{"formula": "Sr3MgGeN4", "sg": "Pnna", "case": "300 K", "xc": "r²SCAN", "phonon frequency below which 50% of the heat is carried [cm⁻¹]": 52, "phonon frequency below which 90% of the heat is carried [cm⁻¹]": 177}
{"formula": "GeSc2Te4", "sg": "R-3m", "case": "+1.5% biaxial strain parallel to (0001), zero out-of-plane strain", "xc": "rVV10", "lowest zone-center optical phonon frequency (negative if imaginary) [cm⁻¹]": 35.92}
{"formula": "Cs2KYBr6", "sg": "Fm-3m", "case": "+3.6% biaxial strain parallel to (001), zero out-of-plane strain", "xc": "GGA-PBEsol", "computed bandgap [eV]": 4.14}
{"formula": "BaSrPtAl", "sg": "R3m", "xc": "r²SCAN+rVV10", "density of states at the Fermi level with spin-orbit coupling [per eV per atom]": 0.68}
{"formula": "a-P10As8Se66Te16", "xc": "r²SCAN", "remark": "a learned potential made the glass", "low-frequency dielectric constant": 14.959}
{"formula": "AgIn4", "sg": "I4/m", "xc": "r²SCAN", "ρ × λ (worst axis) [×10⁻¹⁶ Ω m²]": 9.04}
{"formula": "Ba2YHfO6", "sg": "Fm-3m", "xc": "HSE", "largest sphere-integrated O moment magnitude [μB]": 0.18}
{"formula": "CsHf3Te3", "sg": "P63/m", "xc": "r²SCAN+rVV10", "atomic volume [A^3/atom]": 33.2}
{"formula": "Li2SiSO6", "sg": "R3", "xc": "GGA-PBEsol", "heat of formation [eV/atom]": -1.94}
{"formula": "Zr2V3Cu", "sg": "R-3m", "xc": "PET-OMat-S (machine-learned potential)", "bulk modulus B [GPa]": 126}
{"formula": "BaSnTeO6", "sg": "P-31c", "case": "holes", "xc": "r²SCAN+SOC", "remark": "The holes are so heavy that they may hop rather than move in bands, which the calculation assumes", "S (300 K, doping 1e+18 cm⁻³) [μV/K]": 779, "S (300 K, doping 1e+19 cm⁻³) [μV/K]": 580, "S (300 K, doping 1e+20 cm⁻³) [μV/K]": 382, "S (300 K, doping 1e+21 cm⁻³) [μV/K]": 185}
{"formula": "alpha-Mg2V2O7", "case": "O interstitial (O_i)", "xc": "r²SCAN with HSE06 band edges", "(+2/0) thermodynamic transition level above the valence band edge [eV]": 1.74, "(+2/0) thermodynamic transition level below the conduction band edge [eV]": 3.05, "(0/−2) thermodynamic transition level above the valence band edge [eV]": 3.19, "(0/−2) thermodynamic transition level below the conduction band edge [eV]": 1.60}
{"formula": "LaRu2/CdZnTe2(001) Schottky contact", "xc": "r²SCAN", "interfacial energy [J m⁻²]": -0.91}
{"formula": "Ca2MnS3", "sg": "P-3m1", "xc": "HSE", "remark": "not the ground state", "harmonic mean of the directional hole effective masses [m₀]": 0.512, "max. atomic spin moment m_s [μB]": 4.516}
{"formula": "Ca3Bi4", "sg": "Cmcm", "xc": "r²SCAN+rVV10", "Im ε_inter at ħω = 0.5 eV": 32, "Im ε_inter at ħω = 0.75 eV": 16, "Im ε_inter at ħω = 1 eV": 18, "Im ε_inter at ħω = 1.25 eV": 25, "Im ε_inter at ħω = 1.5 eV": 24, "Im ε_inter at ħω = 2 eV": 19}
{"formula": "Ta4W5", "sg": "C2/m", "xc": "PET-OMat-S (machine-learned potential)", "lowest zone-center optical phonon frequency (negative if imaginary) [cm⁻¹]": 110.2}
{"formula": "CaIn2I4", "sg": "C2/m", "xc": "r²SCAN", "remark": "without LO-TO splitting", "highest-frequency Γ mode without LO–TO splitting [cm⁻¹]": 182}
{"formula": "C6H23N3NiO7Te", "sg": "P-1", "xc": "r²SCAN+rVV10", "net spin moment [μB per atom]": 0.05}
{"formula": "CaMnAs", "sg": "P4/nmm", "case": "under 4.5 GPa pressure", "xc": "r²SCAN", "remark": "doubtful", "G_H [GPa]": 52.46, "E_VRH [GPa]": 128.7, "elastic modulus C11 [GPa]": 148.8, "elastic modulus C12 [GPa]": 53.74, "elastic modulus C13 [GPa]": 41.71, "elastic modulus C33 [GPa]": 137.0}
{"formula": "Mg2Ga2Se2S3", "sg": "P-3m1", "xc": "r²SCAN and r²SCAN+rVV10", "static relative permittivity": 10.2}
{"formula": "Ra3Fe3TaSi2O14", "sg": "P321", "xc": "r²SCAN+U", "electron effective mass m_n* (density of states) [m₀]": 6.9, "electron effective density of states (Nc) at 300 K [cm⁻³]": 4.5e+20, "energy of the next same-spin conduction band above the lowest conduction band [eV]": 0.00, "absolute energy difference between the majority- and minority-spin conduction band edges [eV]": 0.09, "hole effective mass [m₀]": 6.7, "valence-band density-of-states effective mass [m₀]": 3.9}
{"formula": "P-3m1 TiTe2(0001) on P4/nmm HfSiS(001)", "xc": "r²SCAN+rVV10", "separation work [J m⁻²]": 0.30, "shortest distance across the interface [angstrom]": 3.53, "interfacial contact potential [eV]": 0.26}
{"formula": "IrPSe", "sg": "Pca21", "xc": "r²SCAN", "heat of formation [eV/atom]": -0.76}
{"formula": "Tl2Ni3PdSe6", "sg": "P-3m1", "xc": "r²SCAN", "mean Bader charge on thallium atoms [e]": 0.51, "mean Bader charge on nickel atoms [e]": 0.35, "mean Bader charge on palladium atoms [e]": 0.30, "mean Bader charge on selenium atoms [e]": -0.40}
{"formula": "hexagonal Zr(0001)/monoclinic Ga2S3(010) stack", "xc": "r²SCAN+rVV10", "shortest distance across the interface [angstrom]": 2.50}
{"formula": "R-Nb2O5", "xc": "r²SCAN0", "atomic volume [A^3/atom]": 13.7, "experiment": "volume = 14.64 Å³/atom (diffraction)"}
{"formula": "TaNi2Si3", "sg": "P-4m2", "xc": "HSE", "computed bandgap [eV]": 0.00}
{"formula": "SrPt2SnSb", "sg": "P21/m", "xc": "r²SCAN", "real part of the dielectric constant at a wavelength of 633 nm": -8.0, "imaginary dielectric function ε_2(633 nm)": 15}
{"formula": "Mg2VO3", "sg": "P-3m1", "case": "600 K", "xc": "r²SCAN+U", "phonon thermal conductivity (κ_ph) [W m-1 K-1]": 14, "isotope-pure lattice thermal conductivity (LTC) [W m-1 K-1]": 14, "κ_L at 100 nm grain size [W m-1 K-1]": 11, "phonon thermal diffusivity D_ph [mm²/s]": 3.4, "heat capacity at constant volume (C_v) [MJ/(m³ K)]": 4.03, "specific-heat-weighted anharmonic phonon linewidth in percent of frequency": 1.6}
{"formula": "CoNi5", "sg": "C2/m", "xc": "WC", "DOS near E_F (about ±0.2 eV) [states/eV per atom]": 1.287, "spin polarisation near the Fermi level [%]": -74.99, "max. atomic spin moment m_s [μB]": 1.736}
{"formula": "LuYAl6", "sg": "P4/mmm", "xc": "LAK", "remark": "doubtful: it includes the strain energy of another functional's geometry", "heat of formation [eV/atom]": -0.42}
{"formula": "CuAlSnS4", "sg": "Imma", "xc": "r²SCAN", "density [g/cm^3]": 4.22, "E_compound − E_competing phases [meV atom⁻¹]": -4, "cohesive energy of the solid [eV/atom]": 3.99, "experiment": "CuAlSnS4 (spinel, Fd-3m): density = 4.171 g/cm³ (X-ray density)"}